Simulation summary

Tb16B4Br23 in C2/m, (110) surface, ending in 3 Br (out of 9 Br) over 5 Tb
functional: r²SCAN+rVV10
work function: 3.44 eV

TlHo3N in Pm-3m, cubic, (110) slab
functional: r2SCAN
work function: 2.81 eV

Pd3Ni3Mo2W in Pmmn, orthorhombic, (310) slab, spin-paired calculation
functional: r2SCAN
work function: 4.94 eV

Ni8La16O33 in I-4, tetragonal, (001) slab, outermost layer 4 O, subsurface 4 La, O and Ni4O4
functional: r2SCAN
work function: 3.20 eV

CuHfSi in Pnma, orthorhombic, (001) slab
functional: r2SCAN
work function: 4.56 eV

BiAu2Y2 in P4/mbm, tetragonal, (100) slab, 3.9 Å slab
functional: PBEsol
work function: 4.20 eV

YLa2Mg5 in I4/mmm, tetragonal, (110) slab, 10.3 Å slab
functional: r2SCAN
work function: 3.45 eV

B2 nickel monoaluminide in Pm-3m, cubic, (100) slab, outermost layer Ni, subsurface Al
functional: r2SCAN
work function: 4.65 eV
measured: NiAl (CsCl structure (B2), Pm-3m): work function = 4.81 eV ((110) face, photoemission low-energy cutoff)

Pd6Y2B in R-3m, rhombohedral, (0001) slab, 9.3 Å slab
functional: HSE06
work function: 4.36 eV

NiThGe3 in P2/m, monoclinic, (11-1) slab, spin-paired calculation
functional: r2SCAN
work function: 3.76 eV

Cu2Y2Mg in P4/mbm, tetragonal, (100) slab, 7.6 Å slab
functional: PBEsol
work function: 3.34 eV

MoZrN2 in Pnma, orthorhombic, (110) slab
functional: r2SCAN
work function: 3.57 eV